DFT results

BaAgO2 (P4/mmm) was studied in r²SCAN, from the optical spectrum, where its Drude plasma frequency equals 4.29 eV.
Within r2SCAN, CSiV3 (Cmcm) is found to have a compression modulus of 230 GPa.
Within r2SCAN, PdTl (P6/mmm) is found to have a r2SCAN square-wire resistivity ρ (w = 8 nm, T = 300 K) of 15.4 uOhm cm.
Br2Cl2GePb (P1) was studied in r²SCAN+rVV10, where its phonon frequency with the largest IR intensity equals 252 cm⁻¹, its IR intensity of the strongest mode equals 156 km/mol per formula unit, its ΣI_IR/V (all modes) equals 6.79 km/mol per Å³, its relative contribution of the strongest band to the total infrared intensity equals 13 % and its ω_max(Γ) without LO-TO splitting equals 252 cm⁻¹.
Within r2SCAN, La2Ni3Rh (R-3m) (element: H) is found to have an avg. E_bind of interstitial H of 0.27 eV/atom, a ΔV/V0 on H insertion of 25.7 %, a hydrogen atoms accommodated per host formula unit of 6, an energy of the H-filled structure relative to competing phases of 118 meV/atom and a volume increase per H atom of 4.3 Å^3.
the Ca dopant in Al18Ga18N36 was studied in VASP (HSE06 on PBE+U geometries), where its defect level above the VBM equals 1.037 eV, its log₁₀ of the hole capture coefficient Cp equals -6.90 cm³/s, its deep-level transient spectroscopy (DLTS) peak temperature equals 474 K and its radiative electron-capture coefficient Cn equals 0.187 10⁻¹³ cm³/s.
INbSe (F-43m) was studied in rev-vdW-DF2, where its average volume per atom equals 26.2 A^3/atom. Experiment gives it a volume of 25.95 Å³/atom (diffraction).
Within PBEsol+D3(BJ), an ultrathin sheet of Ga4In2S3Se3 (remark: doubtful: it includes the strain energy of another functional's geometry) is found to have a mixing enthalpy ΔH_mix with respect to In2SeS and Ga2SeS in the same 2D structure of 11.55 meV/atom.